First-principles data

formula & symmetry & system & method & remark & result & experimental value \\
\hline
Ca₂N₂Pt & I4/mmm, tetragonal & T = 600 K & r2SCAN & - & frequency below which heat is carried (50%) 61 cm-1; frequency below which heat is carried (90%) 198 cm-1 & - \\
Pb₂Se₃Zn & Cc, monoclinic & - & HSE06 & - & lowest optical phonon at the zone centre (negative if imaginary) 27.25 cm⁻¹ & - \\
FH₂K₃ & P3̄m1, trigonal & - & DD-r2SCANH & - & computed band gap 6.8 eV & - \\
BiLa₃Te₆ & Cmc2₁, orthorhombic & - & r2SCAN+rVV10 & - & electron density of states mass 0.60 m_e; effective density of conduction states at 300 K 1.2e+19 per cm³; distance to the next conduction band 0.61 eV; hole mass 0.58 m_e; hole density of states mass 1.5 m_e; effective density of valence states at 300 K 4.6e+19 per cm³ & - \\
BeCd₄S₅ & I4̄, tetragonal & native S interstitial (Sᵢ) & r2SCAN with HSE06 band edges & - & zero phonon line (electron capture at charge +1) 1.75 eV; relaxation energy (electron capture at charge +1) 0.51 eV; emission peak if radiative (electron capture at charge +1) 1.25 eV; emission width at 300 K (electron capture at charge +1) 0.42 eV & - \\
InGa6P7 & R3m & Pb substituting for Ga (site 1 of 6), 1 in 18 & MACE-MPA-0 (machine-learned potential) & - & substitution energy 1.9 eV & - \\
BIr₃Sc & Pm3̄m, cubic & - & r2SCAN & - & colour CIELAB (L*) 74; colour CIELAB (a*) -2; colour CIELAB (b*) -8; colour CIELAB (C*) 9 & - \\
Nb5MoSn2 & P-4m2 & - & PET-OMAD-S (machine-learned potential) & - & lowest optical phonon at the zone centre (negative if imaginary) 94.35 cm⁻¹ & - \\
ordered Ta₀.₅Nb₁.₅CAs & P3m1, trigonal & - & r2SCAN & - & formation energy -0.7 eV/atom & - \\
ordered In₀.₆₂₅Ga₀.₃₇₅Se₀.₈₇₅S₀.₁₂₅ & P3m1, trigonal & (0001) plane strained biaxially by +2.4% & rev-vdW-DF2 & doubtful: the gap is so narrow that the bands may be crossed or inverted & computed band gap 0.1 eV & - \\
AlPt₂ & I4/mmm, tetragonal & - & r2SCAN & - & formation energy -0.9 eV/atom & AlPt2 (Pmma): formation enthalpy = -264 kJ/mol (quoted from the de Boer 1988 and Pretorius 1991 compilations) \\
H₆K₃Re & Fm3̄m, cubic & - & r2SCAN shifted to the HSE06 gap & - & refractive index at long wavelengths 1.77; electronic permittivity 3.14; refractive index at 589 nm 1.82; onset of direct absorption at 1 per μm 3.40 eV; computed onset above band gap 1.88 eV; onset of direct absorption at 10 per μm 4.45 eV & - \\
Ag₃GaLa₄ & P4/mmm, tetragonal & - & r2SCAN & - & colour CIELAB (L*) 79; colour CIELAB (a*) -1; colour CIELAB (b*) 6; colour CIELAB (C*) 6 & - \\
RhV₆W & Cmmm, orthorhombic & - & r2SCAN & metallic, and in good metals electrons carry most of the heat & bulk over shear modulus 3.31; longitudinal sound speed 5.92 km/s; transverse sound speed 2.75 km/s; mean sound speed 3.09 km/s; Debye temperature 387 K; minimum lattice thermal conductivity 1.1 W/(m K) & - \\
As₁₄Ba₃ & P2₁/c, monoclinic & - & r2SCAN+rVV10 & - & mean electron effective mass 0.98 m_e & - \\
Ag₄InLa₂Sn₃ & P4̄m2, tetragonal & - & r2SCAN & - & interband ε2 (0.5 eV) 57; interband ε2 (0.75 eV) 36; interband ε2 (1 eV) 20; interband ε2 (1.25 eV) 22; interband ε2 (1.5 eV) 22; interband ε2 (2 eV) 18 & - \\
BaO₇Si₂Zn₂ & Cmcm, orthorhombic & sheared by +4.5% between the [100] and [001] axes & r2SCAN & - & mean electron effective mass 0.42 m_e & - \\
Ge₃Se₄Sr & Pm, monoclinic & - & r2SCAN and r2SCAN+rVV10 & - & static dielectric constant 26 & - \\
BaLaNbVO6 & P-421m & double counting: fixed, kelvin: 600, wavelength: 555 & r2SCAN+DMFT at 600 K with no U on the anions and a fixed double counting & - & paramagnet's gap in DMFT's optics 0.0 eV; daylight transmittance of a metal's 10 nm film by DMFT 83 % & - \\
AuO₆SbTe & P3̄1c, trigonal & - & r2SCAN & - & resistivity times mean free path along worst axis 136 ×10⁻¹⁶ Ω m² & - \\
LaScO2S & P4mm & - & r2SCAN & - & electron density of states mass 1.5 m_e; effective density of conduction states at 300 K 4.8e+19 per cm³; distance to the next conduction band 0.89 eV; hole mass 1.2 m_e; hole density of states mass 2.2 m_e; effective density of valence states at 300 K 8.3e+19 per cm³ & - \\
Ba₂O₆PbSn & C2/m, monoclinic & - & HSE06 & - & shortest distance from Ba to its first shell of neighbours 2.729 Å; longest distance from Ba to its first shell of neighbours 3.227 Å & - \\
AsKZn & P6̄m2, hexagonal & - & r2SCAN+rVV10 & without LO-TO splitting & highest zone-center phonon frequency 248 cm-1 & - \\
ordered Cs₀.₆Li₀.₄Cl & Imm2, orthorhombic & same cell size and shape as Cs₃Li₂Br₅ & PBEsol & - & mean electronic relative permittivity 2.607; long-wavelength refractive index (mean over directions) 1.615 & - \\